With r2SCAN+rVV10, we obtain for tetragonal SrFeC (space group P4/nmm) an electronic DOS at the Fermi energy of 0.25 per eV per atom.

With r2SCAN+rVV10, we obtain for a-SnGeSbTe (atomic ratio Sn:Ge:Sb:Te = 12:30:19:39) (remark: a learned potential made the glass; its conductivities tend to be high) a k_min(300 K) in the Cahill-Pohl model of 0.31 W/(m K), a Cahill minimum lattice thermal conductivity κ_min at high temperature of 0.31 W/(m K), a vL of 2.62 km s⁻¹ and a transverse sound velocity of 1.46 km s⁻¹.

With DFT-r2SCAN, we obtain for BaCuZnSn2 (space group I-4m2) an unscreened Drude plasma energy of 4.50 eV, a lowest of the three principal unscreened plasma energies of 4.07 eV, a ħω of the lowest plasmon of 11.68 eV, an αs (opaque sample) of 46 %, a daylight transmittance of a 10 nm film of 21 % and a bandwidth of hyperbolic dispersion of 0.00 eV.

Measurements on Lu2O3 (Ia-3) find a highest zone-centre phonon of 612 cm⁻¹ (Raman). Calculations on monoclinic Lu2O3 (space group C2/m) with DFT-PBEsol (remark: without LO-TO splitting) yield an ω_max(Γ) of 629 cm⁻¹.